At the HSE06 level, Lu2HfO4I2 in I4/mmm shows a computed least direct gap of 4.66 eV.
At the HSE06 level, LuTiNbO<sub>6</sub> in Imm2 shows a computed least direct gap of 3.01 eV, a density of 7.40 g/cm³ and an energy above competing phases of 294 meV/atom.
According to HSE06, PNO4 in P21/c has a computed least direct gap of 3.90 eV.
According to r2SCAN, Na<sub>3</sub>LuF<sub>6</sub> in P-1 has a computed least direct gap of 6.52 eV.
According to HSE06, tetragonal sodium tetrahydridoborate in P4<sub>2</sub>/nmc has a computed least direct gap of 7.67 eV and a density of 1.14 g/cm³. In the lab, NaBH4 (Fm-3m) shows a density of 1.1 g/cm³.
According to HSE06, mercury selenogallate (HgGa<sub>2</sub>Se<sub>4</sub>) in I-42m has a computed least direct gap of 1.65 eV. Experimentally, HgGa2Se4 (thiogallate, I-4) has a smallest direct gap of 1.95 eV (300 K, optical).
According to HSE06, MoSi<sub>2</sub>O<sub>7</sub> in C2 has a computed least direct gap of 5.42 eV.
At the HSE06 level, half-Heusler NbRuSb in F-43m shows a computed least direct gap of 2.33 eV.
According to r2SCAN, α-quartz germanium(IV) oxide has a computed least direct gap of 4.28 eV. In experiments on it, the band gap is 6.6 eV (hexagonal, quartz type).
According to r2SCAN, HgAsO<sub>3</sub> in P-31m has a computed least direct gap of 2.10 eV.
According to HSE06, Hg3(SO4)S2 in R3m has a computed least direct gap of 3.90 eV.
At the PBE level, MnHfO<sub>3</sub> in R-3 shows a computed least direct gap of 2.42 eV.
At the HSE06 level, ScPS4 in C2/m shows a computed least direct gap of 2.53 eV.
According to HSE06, Sr3UN4 in Fmm2 has a computed least direct gap of 2.46 eV.
According to HSE06, CuNbO<sub>3</sub> in C2/m has a computed least direct gap of 2.26 eV. Experiment gives it a smallest direct gap of 2.09 eV (powder, diffuse reflectance).
According to HSE06, KAgRe2O8 in I-4 has a computed least direct gap of 4.19 eV.